Calculated properties

Calculations on sodium yttrium sulfide (NaYS2) in R-3m (P = 0.5 GPa) with DFT-PBEsol yield a lowest zone-centre optic mode frequency (negative when imaginary) of 132.0 1/cm, a mean linear expansion coefficient α at room temperature of 16.06 ppm/K, a linear thermal expansivity normal to the c-axis at room temperature of 11.77 ppm/K, an αc at room temperature of 24.65 ppm/K, a thermodynamic Grüneisen parameter γth at room temperature of 1.364 and a Cp(300 K) of 94.40 J/(mol K).

With DFT-PBEsol, we obtain for AlB2-type hafnium diboride (HfB2) in P6/mmm a lowest zone-centre optic mode frequency (negative when imaginary) of 450.2 1/cm, a mean linear expansion coefficient α at room temperature of 4.685 ppm/K, a linear thermal expansivity normal to the c-axis at room temperature of 3.930 ppm/K, an αc at room temperature of 6.195 ppm/K, a thermodynamic Grüneisen parameter γth at room temperature of 1.357 and a Cp(300 K) of 48.39 J/(mol K). In the lab, it shows a linear thermal expansion coefficient of 6.3 10⁻⁶/K (300 to 1300 K), a linear thermal expansion coefficient of 5.2 10⁻⁶/K (in the basal plane, 300 K, high-temperature X-ray powder diffraction), a linear thermal expansion coefficient of 6 10⁻⁶/K (along c, 300 K, high-temperature X-ray powder diffraction) and a heat capacity of 11.89 cal/(mol K) (293 K).

With PBEsol, harmonic, at constant volume, we obtain for HfFe4P2 in P42/mnm a constant-volume heat capacity at 298 K (PBEsol, harmonic approximation) of 150.5 J/(mol K).

With r²SCAN, quasi-harmonic to first order, at constant pressure, we obtain for marcasite-type ruthenium diantimonide (RuSb2) a constant-pressure heat capacity Cp at room temperature computed with the r2SCAN functional of 71.7 J/(mol K).

Calculations on cesium pentafluoroaluminate (Cs2AlF5) in P4/mmm with PBEsol, harmonic yield a ratio of upper to lower edge frequency of the lowest phonon band gap (PBEsol, 1 if no gap) of 1.02, a PBEsol zero-point energy of 45.5 meV atom⁻¹, a PBEsol vibrational entropy S_vib at 298 K of 247.2 J/(mol K) and a constant-volume heat capacity at 298 K (PBEsol, harmonic approximation) of 172.0 J/(mol K).

Calculations on RbYS2 in R-3m with PET-OMAD-S (machine-learned potential) yield an entropy S at T = 298.15 K of 139.48 J/(mol K).

With DFT-PBEsol, we obtain for silicon carbide (SiC) in P-6m2 a lowest zone-centre optic mode frequency (negative when imaginary) of 161.4 1/cm, a mean linear expansion coefficient α at room temperature of 2.106 ppm/K, a linear thermal expansivity normal to the c-axis at room temperature of 2.188 ppm/K, an αc at room temperature of 1.942 ppm/K, a thermodynamic Grüneisen parameter γth at room temperature of 0.577 and a Cp(300 K) of 28.78 J/(mol K). In the lab, SiC (6H, P63mc) shows a linear thermal expansion coefficient of 4.5 10⁻⁶/K (in the basal plane, 300 to 1350 K). In the lab, SiC (alpha, P63mc) shows a heat capacity of 27.6 J/(mol K) (300 K). In the lab, SiC (hexagonal, P63mc) shows a linear thermal expansion coefficient of 4.7 10⁻⁶/K (mean value, temperature range unclear). In the lab, SiC (phase not stated) shows a Grüneisen parameter of 0.76 (high-temperature value, thermal expansion). In the lab, SiC (α, hexagonal, P63mc) shows a linear thermal expansion coefficient of 4.8 10⁻⁶/K (single crystal, along c, 293 to 1073 K).

With DFT-PBEsol, we obtain for fluorite-type scandium dihydride (ScH2) in Fm-3m a lowest zone-centre optic mode frequency (negative when imaginary) of 1024 1/cm, a mean linear expansion coefficient α at room temperature of 6.096 ppm/K, a thermodynamic Grüneisen parameter γth at room temperature of 0.991, a Cp(300 K) of 30.39 J/(mol K) and an entropy S at T = 298.15 K of 28.089 J/(mol K).

Calculations on BaSr2Hg3 in P-3m1 with PET-OMAD-S (machine-learned potential) yield a mean linear expansion coefficient α at room temperature of 25.43 ppm/K, a thermodynamic Grüneisen parameter γth at room temperature of 1.704, a Cp(300 K) of 154.02 J/(mol K) and an entropy S at T = 298.15 K of 336.90 J/(mol K).

Calculations on L12 YPd3 in Pm-3m with DFT-PBEsol yield a lowest zone-centre optic mode frequency (negative when imaginary) of 128.3 1/cm, a mean linear expansion coefficient α at room temperature of 11.80 ppm/K, a thermodynamic Grüneisen parameter γth at room temperature of 2.139, a Cp(300 K) of 99.80 J/(mol K) and an entropy S at T = 298.15 K of 150.56 J/(mol K).

With PET-OMAD-S (machine-learned potential), we obtain for AlBN2 in R3m a lowest zone-centre optic mode frequency (negative when imaginary) of 305.1 1/cm, a mean linear expansion coefficient α at room temperature of 4.737 ppm/K, a linear thermal expansivity normal to the c-axis at room temperature of 7.462 ppm/K, an αc at room temperature of -0.713 ppm/K, a thermodynamic Grüneisen parameter γth at room temperature of 1.317 and a Cp(300 K) of 53.04 J/(mol K).

With PBEsol, quasi-harmonic to first order, at constant pressure, we obtain for CuPt-ordered InSb0.5As0.5 a Cp at room temperature (PBEsol) of 48.2 J/(mol K).

With a learned potential, quasi-harmonic to first order, at constant pressure, on a structure that the potential relaxed and DFT didn't, we obtain for NaCuSe in P4/nmm a heat capacity at constant pressure at 300 K by a learned potential of 75.9 J/(mol K).

Calculations on Sr2NdZn5 in Cmcm with a learned potential, harmonic, on a structure that the potential relaxed and DFT didn't yield a first phononic band gap edge ratio from a machine-learned interatomic potential (upper/lower, 1 when there is no gap) of 1, a zero-point energy from a machine-learned potential of 19.2 meV atom⁻¹ and a harmonic lattice entropy at 298 K from ML force field phonons of 356.8 J/(mol K).

Calculations on Na3Sc2InS6 in C2/m with DFT-PBEsol yield an average electronic part of the relative permittivity of 6.290, a mean linear expansion coefficient α at room temperature of 17.10 ppm/K, a thermodynamic Grüneisen parameter γth at room temperature of 1.432, a Cp(300 K) of 282.8 J/(mol K), an entropy S at T = 298.15 K of 357.1 J/(mol K) and a zero-frequency electronic refractive index (directional average) of 2.508.

Calculations on Hf3ZrC4 in Pm-3m with PET-OMAD-S (machine-learned potential) yield a mean linear expansion coefficient α at room temperature of 6.201 ppm/K, a thermodynamic Grüneisen parameter γth at room temperature of 1.615, a Cp(300 K) of 154.48 J/(mol K) and an entropy S at T = 298.15 K of 159.36 J/(mol K).